Calculated properties

Q: What does r2SCAN give for intermetallic La₃Y (P6̄m2)?
A: The volume per atom is 36.8 A^3/atom.

Q: What does HSE06 with spin–orbit coupling give for p-type transport in BaH₂SiP₄O₁₄ (P1̄) (remark: The holes are so heavy that they may hop rather than move in bands, which the calculation assumes)?
A: The (PF/τ)_max (300 K) is 9.6 ×10¹⁰ W/(m K² s) and the (PF/τ)_max (900 K) is 10 ×10¹⁰ W/(m K² s).

Task: estimate the r²SCAN+rVV10 result for Sr2Ag4Sb3As (P-4m2).
Answer: CIELAB lightness L* 66, a* value -3, b* value -5 and C*_ab 6

Task: estimate the r²SCAN with spin–orbit coupling result for p-type transport in CaS₂O₇ (P1̄) (remark: The holes are so heavy that they may hop rather than move in bands, which the calculation assumes).
Answer: (PF/τ)_max (300 K) 2.1 ×10¹⁰ W/(m K² s), (PF/τ)_max (600 K) 2.2 ×10¹⁰ W/(m K² s) and (PF/τ)_max (900 K) 2.4 ×10¹⁰ W/(m K² s)

Task: estimate the r2SCAN result for AgSc(SO₄)₂ (C2/m).
Answer: electron effective mass 3.30 m_e

Task: estimate the HSE06 result for NbNi (P4/nmm).
Answer: volume per atom 14.3 A^3/atom

Q: What does r2SCAN give for Zr₄Te₅S (C2/m) (+1.5% (010) biaxial strain)?
A: The cell parameter a is 17.81 angstrom, the lattice constant b is 3.880 angstrom, the c-axis length is 8.132 angstrom, the mass density is 6.263 g/cc, the average nearest-neighbor distance is 2.736 angstrom and the min. S–1NN distance is 2.518 angstrom.

Task: estimate the HSE06 result for interstitial H in K2TeI6 (P21/c).
Answer: ε(1+/0) − E_v 1.31 eV, E_c − ε(1+/0) 0.86 eV, ε(0/1−) − E_v 1.52 eV and E_c − ε(0/1−) 0.65 eV

Task: estimate the r²SCAN with spin–orbit coupling result for electrons in the conduction band of Ba₅TeS₄ (C2/m).
Answer: Seebeck coefficient (1e+18 cm⁻³ doping, 900 K) -643 μV/K, Seebeck coefficient (1e+19 cm⁻³ doping, 900 K) -445 μV/K, Seebeck coefficient (1e+20 cm⁻³ doping, 900 K) -251 μV/K and Seebeck coefficient (1e+21 cm⁻³ doping, 900 K) -82 μV/K

Q: What does PBEsol give for SrPdPO6 (P312)?
A: The bulk modulus K is 120 GPa.

Q: What does r2SCAN give for Y₂ScInS₆ (yttrium scandium indium sulfide) (R3)?
A: The formation enthalpy is -1.90 eV/atom.

Q: What does HSE06 give for Tl in place of Ge or Si at the interface of Si0.5Ge0.5 on Si(111) (1.95×10¹⁴ per cm²) (remark: the alloy is an ordered stand-in)?
A: The total energy with the impurity replacing Si in the interior of Si minus that with it at the main interface site is 0.25 eV, the relative energy (Ge site in the 2nd atomic layer of Si₀.₅Ge₀.₅ vs. main interface site) is 0.04 eV, the relative energy (Si site in the 2nd atomic layer of Si₀.₅Ge₀.₅ vs. main interface site) is 0.00 eV and the energy at the Si site in bulk Si₀.₅Ge₀.₅ relative to the main interface site is -0.02 eV.

In experiments on Ca3Au (Pnma), the volume is 33.03 Å³/atom (diffraction).
Task: estimate the r2SCAN result for intermetallic Ca₃Au (Pnma).
Answer: volume per atom 32.9 A^3/atom

Q: What does r²SCAN+rVV10 give for Sn₃Bi₂Sb₆ (tin bismuth antimonide) (R3̄m)?
A: The volume-normalised absorption cross-section of a small spherical particle in water over 400–700 nm is 6.1 μm²/μm³ and the volume-normalised absorption cross-section of a small spherical particle in water over 700–1350 nm is 1.5 μm²/μm³.

Q: What does r2SCAN give for β-MoB₂?
A: The ∂P_a/∂T at constant strain at 300 K is 3.9 MPa/K, the thermal pressure coefficient along the b axis at 300 K is 3.9 MPa/K and the compressive thermal stress along c per unit temperature rise in a fixed cell at 300 K is 5.5 MPa/K.

Q: What does r²SCAN+U give for AgW(PO₄)₂ (C2/m)?
A: The V_zz(Ag) is -16.7 ×10²¹ V/m², the EFG asymmetry (Ag) is 0.10, the V_zz(W) is -28.1 ×10²¹ V/m², the EFG asymmetry (W) is 0.37, the V_zz(P) is -4.75 ×10²¹ V/m² and the EFG asymmetry (P) is 0.20.

Q: What does r2SCAN give for Ba2FeNi2N2 (Cmce)?
A: The formation enthalpy is -0.47 eV/atom.

Task: estimate the HSE06 with spin–orbit coupling result for p-type transport in Sb₂Se₂S (R3̄m).
Answer: Seebeck coefficient (1e+18 cm⁻³ doping, 300 K) 252 μV/K, Seebeck coefficient (1e+19 cm⁻³ doping, 300 K) 111 μV/K and Seebeck coefficient (1e+20 cm⁻³ doping, 300 K) 76 μV/K

Q: What does PET-OMat-S (machine-learned potential) give for K₂VI₃F (Immm)?
A: The min. optical phonon freq. at Γ (imag. as negative) is 31.44 cm⁻¹.

Q: What does r2SCAN give for GdUTe₄ (gadolinium uranium telluride) (Imm2)?
A: The magnetic moment per atom is 0.00 μ_B/atom.

Q: What does r2SCAN give for MgTi₂MnIr₂Ga₂ (P4̄m2)?
A: The elastic constant C11 is 299 GPa, the elastic constant C12 is 54.7 GPa, the elastic constant C13 is 151 GPa, the elastic constant C33 is 207 GPa, the elastic constant C44 is 113 GPa and the elastic constant C66 is 11.6 GPa.

Q: What does r2SCAN give for intermetallic Th₂Pd (I4/mcm)?
A: The V_zz(Th) is -40.1 ×10²¹ V/m², the EFG asymmetry (Th) is 0.36, the unsigned quadrupole coupling constant (QCC) of Th is 3017 MHz, the position of the highest-frequency peak in the thorium NQR spectrum is 884 MHz, the V_zz(Pd) is -5.37 ×10²¹ V/m² and the EFG asymmetry (Pd) is 0.00.

Q: What does HSE06 give for CaMn₂O₂(PO₄)₂ (Fddd)?
A: The calculated smallest direct gap is 1.57 eV.

Q: What does r2SCAN give for intermetallic La₂ScAl (P2₁/m)?
A: The unsigned quadrupole coupling constant (QCC) of Al is 2.19 MHz and the position of the highest-frequency peak in the aluminum NQR spectrum is 0.614 MHz.